Calculated properties

We ran r2SCAN on Y6Cu2In (Immm, #71) and found that its K0 is 56 GPa.

We ran PBEsol on YTi2InC (P4/mmm, #123) and found that its K0 is 124 GPa.

When CaMgCu (I4mm) is calculated with PET-OMat-S (machine-learned potential), the K0 is 38 GPa.

When NiAl2Cl8 (nickel(II) tetrachloroaluminate) (C2/c, #15) is calculated with r²SCAN+U+rVV10, the K0 is 13 GPa.

We ran r²SCAN+rVV10 on C4H4N2S2 (P21/c, #14) and found that its K0 is 14 GPa.

We ran r²SCAN+rVV10 on Nb(AsF6)F4 (P-1, #2) and found that its K0 is 15 GPa.

When β-platinic oxide is calculated with r2SCAN, the K0 is 235 GPa. As measured, PtO2 (Pa-3) has a bulk modulus of 314 GPa.

When Co4Cr2O9 (P-3c1, #165) is calculated with r2SCAN, the K0 is 254 GPa.